Calculated properties

Task: estimate the r²SCAN result for AgRhY2C (space group P4/mmm, No. 123).
Answer: calculated band gap 0.0 eV

Task: estimate the r²SCAN result for Sr2Mn2CuAs2O2 (space group I-4m2).
Answer: calculated band gap 0.0 eV

Task: estimate the HSE result for Ag2Ba6S (space group P21/c, No. 14).
Answer: calculated band gap 0.0 eV

Q: What does HSE give for BaAl2Si2O8 (space group P-3m1)?
A: The calculated band gap is 6.0 eV.

Task: estimate the HSE06+D3(BJ) result for TaWS2Se2 (space group P-3m1).
Answer: calculated band gap 0.0 eV

Q: What does HSE give for ramsdellite titania?
A: The calculated band gap is 4.1 eV.
As measured, TiO2 (anatase, I41/amd) has a band gap of 3.23 eV.

Q: What does r²SCAN give for Sc(HPO4)(H2PO4)·H2O (space group P21/c, No. 14)?
A: The calculated band gap is 5.5 eV.

Q: What does HSE give for Al2SSe2 (space group I41md) (-1.2% uniaxial strain along [110])?
A: The calculated band gap is 3.6 eV.

Task: estimate the TM result for Hf2TaZr (space group Fm-3m, No. 225).
Answer: calculated band gap 0.0 eV

Task: estimate the HSE result for orthorhombic silver sulphate.
Answer: calculated band gap 3.0 eV
In the lab, it shows an optical gap of 3.86 eV (at room temperature, by diffuse reflectance, on a polycrystalline sample).

Q: What does HSE give for Pd2AgLiF8 (space group Cmmm, No. 65)?
A: The calculated band gap is 1.2 eV.

Task: estimate the HSE result for PdNiBa2O5 (space group Cmc21, No. 36).
Answer: calculated band gap 0.0 eV